DFT results

compound	symmetry	case	measured	theory	remark	result
monoclinic Rb3CmAt6	C2, #5	-	-	r2SCAN+rVV10	-	electrons per atom (filled shells, At 6p) 5.5; band centre from the valence band top (filled shells, At 6p) -0.94 eV
tetragonal Nb4MnSi	P4/mcc, #124	-	-	r²SCAN	-	volume 16.4 Å³ per atom
trigonal K3CaCr2Cl9	P-3m1, #164	-	-	r2SCAN+U+rVV10	-	site moments (Cr) 3.53 μB
triclinic Ca4RuN4	P-1, #2	-	-	r²SCAN	-	bulk modulus 99 GPa
tetragonal magnesium indium telluride	P-42m, #111	-	-	HSE06	-	theoretical least direct gap 1.62 eV; theoretical band gap with spin-orbit coupling 1.34 eV; theoretical least direct gap with spin-orbit coupling 1.34 eV
rhombohedral barium hafnium sulfide(10-10) slab	R-3c, #167	6.1 Å thick film	-	r²SCAN	-	surface ionization energy 5.91 eV
Hf2ZrTiN2	Amm2	(010) surface, 3.7 Å film	-	PBEsol+DMFT	-	largest lasting moment of a d shell in the paramagnet 0.203 μB; largest instantaneous moment of a d shell 1.465 μB; mass enhancement of the quasiparticles 1.082
tetragonal Ba2Bi	P4/nmm, #129	-	-	r2SCAN+rVV10	-	hole mass (in the ab plane) 1.2 m_e; hole mass (along c) 1.6 m_e
tetragonal Cr2Mn3Al	P4/mmm, #123	+3% (001) biaxial strain, out-of-plane dimension fixed	-	HSE06	-	theoretical band gap 0.00 eV
chalcopyrite magnesium silicon arsenide	-	substitutional Ru impurity at the Mg site, 1-in-10 replacement	undoped MgSiAs2 (I-42d): band gap 1.83 eV	HSE06	-	theoretical widest gap near the Fermi level 1.208 eV; theoretical gap between filled and empty levels 1.208 eV; net spin moment of the cell 2 μB; largest spin moment on one atom 1.287 μB
Cu2Mn3O8	C2/m	-	-	HSE06	-	theoretical band gap 2.87 eV
orthorhombic InAlP2Se8	P222, #16	-	-	r2SCAN+rVV10 and r2SCAN	-	hole Frohlich coupling 1.28; hole polaron binding 34 meV; hole polaron mass 1.6 m_e; mean longitudinal polar phonon 26 meV
cubic Pb2SmAl3O8	Pn-3m, #224	substitutional Bi impurity at the Pb site	-	r2SCAN with HSE06 band edges	further charges may be stable; The perfect crystal gains by a distortion that a defect or a carrier set off in another calculation, so it is probably unstable at 0 K, and these numbers are for the undistorted form	unpaired electrons (charge +1) 0.00; unpaired electrons (charge 0) 1; unpaired electrons (charge -1) 0.00
orthorhombic KLiBaF4	Cmcm, #63	-	-	r²SCAN	-	energy above hull 16 meV/atom; cohesive energy 4.67 eV/atom; density 4.13 g/cm³
Ca2Sb2O7	Imma	Co on Sb's site, site 4d at 0.25 0.25 0.75	-	r2SCAN with HSE06 band edges	further charges may be stable	zero phonon line (hole capture at charge -2) 2.39 eV; relaxation energy (hole capture at charge -2) 0.69 eV; mean phonon energy (hole capture at charge -2) 72 meV; lower bound on the Huang Rhys factor (hole capture at charge -2) 9.7; classical barrier to nonradiative capture (hole capture at charge -2) 1.04 eV; emission peak if radiative (hole capture at charge -2) 1.70 eV
hexagonal Mo15Se19	P63/m, #176	neutral Se-site vacancy	-	r²SCAN	-	change of the net moment by a vacancy 0.00 μB
Cu2GeS2Te	Imm2	P substituting for S, 1 in 10	-	PET-OMAD-S (machine-learned potential)	-	substitution energy 0.82 eV
tetragonal CaMgHgF6	P42nm, #102	-	-	HSE06	-	theoretical band gap 5.00 eV
orthorhombic InGaSe2	Pmn21, #31	-	-	PBEsol	-	transverse speed of sound in a polycrystal 1.948 km/s; elastic Debye temperature 223.8 K
cubic In4As3P	P-43m, #215	As on the P site, at the chemical potential limit most favorable to the defect	-	r2SCAN+rVV10 with HSE06 band edges	-	formation energy with Fermi level at valence band top (charge 0) 0.00 eV
triclinic Te2O4I(102) slab	P-1, #2	-	-	r2SCAN+rVV10	-	surface energy 0.23 J/m²
monoclinic mercury(II) cyanamide	P21/c, #14	substitutional As impurity at the N site (3-fold site), 1-in-16 replacement	-	HSE06	doubtful: it includes the strain energy of another functional's geometry	substitution energy 0.04 eV
Zn2GeO4	R-3	holes	-	HSE06+SOC	-	Seebeck coefficient at 900 K (doping 1e+18 per cm³) 838 μV/K; Seebeck coefficient at 900 K (doping 1e+19 per cm³) 640 μV/K; Seebeck coefficient at 900 K (doping 1e+20 per cm³) 441 μV/K; Seebeck coefficient at 900 K (doping 1e+21 per cm³) 242 μV/K
tetragonal Y2Cu4Ge3Si	P-4m2, #115	-	-	HSE06	-	theoretical band gap 0.00 eV